Crystal & Space group & System & Theory & Remark & Result & lab value \\
\hline
Pb₅SnTe₆ & #12 & - & DFT-PBEsol & - & B_0 45 GPa & - \\
ZnIn₂Te₂S₂ & #1 & - & r²SCAN+rVV10 & - & VBM-referenced center of mass of the occupied Te 5s partial DOS -10.69 eV; per-atom electron population of the occupied Te(5p) states 4.5; VBM-referenced center of mass of the occupied Te 5p partial DOS -2.11 eV; per-atom electron population of the occupied S(3p) states 4.8; VBM-referenced center of mass of the occupied S 3p partial DOS -2.89 eV & - \\
HfZrGa & Fmmm & - & DFT-r2SCAN & - & average vibrational frequency of the hafnium atoms 105 cm^-1; average vibrational frequency of the zirconium atoms 145 cm^-1; average vibrational frequency of the gallium atoms 174 cm^-1 & - \\
Ca2V5O12 & P21 & - & a learned potential, on a structure that the potential relaxed and DFT didn't & - & volume of the MLFF-optimized structure without DFT optimization 11.73 Å3/atom; E_f (MLIP energy and geometry, not DFT-relaxed) -2.674 eV atom⁻¹; MLIP energy above competing phases (MLIP-relaxed structure, no DFT relaxation) 125 meV atom⁻¹ & - \\
TiReSSe3 & P3m1 & - & BEEF-vdW & - & ΔE_f -0.61 eV atom⁻¹ & - \\
Mg2ZrIr3 & Cmmm & - & DFT-r2SCAN & - & 44 component of the elastic stiffness tensor in Voigt notation 99.0 GPa; 55 component of the elastic stiffness tensor in Voigt notation 97.6 GPa; 66 component of the elastic stiffness tensor in Voigt notation 68.9 GPa & - \\
Y8P3NSe3 & R-3m & - & DFT-r2SCAN & - & real part of the dielectric constant at a wavelength of 633 nm 1.3; imaginary dielectric function ε_2(633 nm) 5.3 & - \\
ordered TiI₁.₅Cl₁.₅ & #6 & - & r²SCAN+U+rVV10 shifted to the HSE06 gap & - & computed absorption threshold measured from the band-gap energy 0.09 eV; direct optical absorption onset E_onset at 10 μm⁻¹ 2.97 eV; absorption coefficient at 589 nm from direct transitions 0.00 per μm; limiting efficiency of a 0.5-micrometre-thick solar cell based on the direct absorption spectrum 14.1 % & - \\
Sr₃TiFe₂O₉ & #123 & uniaxially strained by +0.8% along [110] & PET-OMat-S (machine-learned potential) & - & energy relative to the unstrained structure 0.558 meV atom⁻¹; uniaxial stress (+ tensile, − compressive) 1.819 GPa & - \\
Y₂ScCu₃O₆ & #12 & - & DFT-PBEsol & doubtful: it relaxed to a cell whose proportions differ from the given one's by over 8% & v_L (polycrystal) 6.115 km/s; polycrystalline transverse sound velocity 2.795 km/s; Debye temperature derived from elastic moduli 387.5 K & - \\
Y₈NiTe₄Se₃ & #166 & - & r²SCAN+rVV10 & - & spectral reflectance R(λ) at 450 nm 25 %; spectral reflectance R(λ) at 550 nm 21 %; spectral reflectance R(λ) at 633 nm 30 %; spectral reflectance R(λ) at 650 nm 33 % & - \\
BaAlSi₄O₃N₅ & #36 & - & DFT-r2SCAN & - & pressure derivative of the band gap 25.2 meV/GPa; computed volume deformation potential of the band gap a_V -3.70 eV; computed hydrostatic deformation potential of the lowest direct gap (dE/d ln V) -2.92 eV; inverse volume compressibility 147 GPa & - \\
Re₂C & #194 & - & DFT-r2SCAN & - & B_0 426 GPa & bulk modulus = 375 GPa (single crystal, single-crystal XRD under compression) \\
NbSi7C8 & P-4m2 & neutral Si vacancy (site 3 of 3), 64-atom cell & DFT-HSE06 & - & density of states N(E) averaged over approximately E_F ± 0.4 eV 0.022 states/eV per atom & - \\
ThGe (100) (Fm-3m) grown on ZnSnSb₂ (100) (I-42d) & - & - & r²SCAN+rVV10 & this method failed a lab check: work of separation & work of separation 1.09 J m⁻² & - \\
Rb₃K₂NaBr₆ & #12 & - & r²SCAN+rVV10 & - & EFG V_zz (K) 0.67 ×10²¹ V/m²; K-site field-gradient asymmetry parameter 0.05; magnitude of the K quadrupole coupling constant 0.971 MHz; highest NQR transition frequency for K 0.486 MHz; EFG V_zz (Na) 0.061 ×10²¹ V/m²; Na-site field-gradient asymmetry parameter 0.55 & - \\